Calculated properties

AgFe2Mo3O12 (space group #2), (010) surface plane, outermost layer O, subsurface O and AgO / r2SCAN+U / azimuthally averaged tensile surface stress: 0.2 N/m
Si2N2O (space group Cmc21), F on O's site next to a vacancy of N / PBE0 (remark: F_O–v_N(0) can rearrange into a lower defect; F_O–v_N can rearrange into a lower defect; v_N can rearrange into a lower defect) / Eb (F_O (q = +1) + v_N (q = -1) ⇌ (F_O-v_N) (q = 0), energy cost of separating the pair): 1.82 eV
Nb6FeIn (space group #200) / r2SCAN meta-GGA / partial DOS of Nb 4d states at EF per eV and Nb atom: 0.94 / partial DOS of Fe 3d states at EF per eV and Fe atom: 0.41 / partial DOS of In 5s states at EF per eV and In atom: 0.026 / partial DOS of In 5p states at EF per eV and In atom: 0.19
Sc4Co3In (space group #123) / r2SCAN meta-GGA / Sc 3d PDOS per atom integrated over occupied states: 2.0 / scandium 3d band centre (filled states only, Fermi level at zero): -1.73 eV / Co 3d PDOS per atom integrated over occupied states: 7.9 / cobalt 3d band centre (filled states only, Fermi level at zero): -1.85 eV / In 5s PDOS per atom integrated over occupied states: 1.2 / indium 5s band centre (filled states only, Fermi level at zero): -5.90 eV
Mg4IrAu3 (space group P4/mmm) / r2SCAN meta-GGA / elastic stiffness C11: 143 GPa / elastic stiffness C12: 89.7 GPa / elastic stiffness C13: 86.0 GPa / elastic stiffness C33: 137 GPa / elastic stiffness C44: 65.8 GPa / elastic stiffness C66: 69.1 GPa
Mg2AlSi (space group #11) / r2SCAN meta-GGA / unscreened plasma frequency: 4.58 eV / r.m.s. Fermi speed: 8.03 ×10⁵ m/s / bulk resistivity × electron mean free path: 20.7 ×10⁻¹⁶ Ω m² / minimum plasma energy ħω_p: 3.31 eV / maximum plasma energy ħω_p: 5.30 eV / ρλ along the most favorable axis: 15.8 ×10⁻¹⁶ Ω m²
Ir3Cu (space group #123) / r2SCAN meta-GGA / V/N: 13.6 Å³/atom
B1 NaH / r2SCAN+rVV10, harmonic / minimum optical phonon frequency at q = 0 (r2SCAN, imaginary given as negative): 554 cm-1 / highest q = 0 phonon frequency from the analytic part of the r2SCAN dynamical matrix: 554 cm-1 / lowest r2SCAN vibrational frequency among modes that double the unit cell (negative for an imaginary mode): 131 cm-1 / largest-magnitude imaginary frequency in the r2SCAN phonon spectrum (shown as negative, 0 if none): 0 cm-1 / upper limit of the r2SCAN phonon spectrum: 942 cm-1 / r2SCAN phonon frequency averaged over all modes: 453 cm-1 [lab value: highest zone-centre phonon = 500.3 cm⁻¹ (powder, zone-centre TO phonon)]